Formula & Symmetry & Theory & Remark & net magnetic moment μ [μB/atom] & observed \\
\hline
CsVP2S7 & C2 & r²SCAN & - & 0.0 & - \\
Fr2CrI6 & Fm-3m & r²SCAN+U+rVV10 & - & 0.0 & - \\
K4MnRu4(CO3)8·8H2O & P-1 & r²SCAN+U+rVV10 & - & 0.2 & - \\
KFe2VCl8 & P-1 & r²SCAN+U+rVV10 & - & 0.0 & - \\
Mn1 Ni1 & P4/mmm & vdW-DF-cx & in its own antiferromagnetic order & 0.0 & - \\
Ir1 K1 O3 & Pn-3 & r²SCAN & - & 0.0 & - \\
F6 Hg2 Mn1 & P2_1/c & r²SCAN+U+rVV10 & - & 0.0 & - \\
Co1 Ni1 Ru1 V1 & Pmmm & mBEEF & doubtful & 0.3 & - \\
Ni1 O22 Sr2 V11 & Pm & r²SCAN+U & - & 0.2 & - \\
Al10 Gd1 Ru2 & Cmcm & r²SCAN & - & 0.0 & - \\
MgBe2O3 & Pbcn & HSE & - & 0.0 & - \\
Y4MnFe7O20 & P2 & r²SCAN+U & the magnetic order is undecided & 0.0 & - \\
C18H12ClCu2N4O2 & Ama2 & r²SCAN+rVV10 & - & 0.0 & - \\
O7 Si2 Ti2 & P2_1/c & r²SCAN+U & - & 0.0 & - \\
Eu1 Ga1 Ru1 & P4/nmm & r²SCAN & - & 2.3 & - \\
Ag1 Cs1 Pa1 Se3 & Cmcm & r²SCAN+rVV10 & - & 0.0 & - \\
Cu5 F1 O4 & Cmmm & r²SCAN & the magnetic order is undecided & 0.2 & - \\
O24 Ti7 Zr5 & Pc & r²SCAN & - & 0.0 & - \\
Ga1 Ge1 Mn1 & Immm & r²SCAN & - & 0.0 & Ga1 Ge1 Mn1 (P4/nmm): saturation moment per atom = 0.5533 μB (4.2 K, saturation magnetization) \\
Mg3TeSe2 & Cc & r²SCAN+rVV10 & - & 0.0 & - \\
Ba1 H1 O4 Rb1 Si1 & P2_1 & r²SCAN & - & 0.0 & - \\
Co1 Ru1 Se4 & P2_1/c & r²SCAN & - & 0.2 & - \\
C1 Cr1 N4 Zr4 & Imm2 & GGA-PBEsol & - & 0.2 & - \\
Cd2 Se3 Zn1 & Cmc2_1 & r²SCAN+rVV10 & - & 0.0 & - \\